For europium (Eu), the electron affinity is 11 kJ/mol. Sodium (Na) has an electron affinity of 53 kJ/mol. For scandium (Sc), the electron affinity is 17 kJ/mol. The element dysprosium (Dy) has an electron affinity of 1.5 kJ/mol.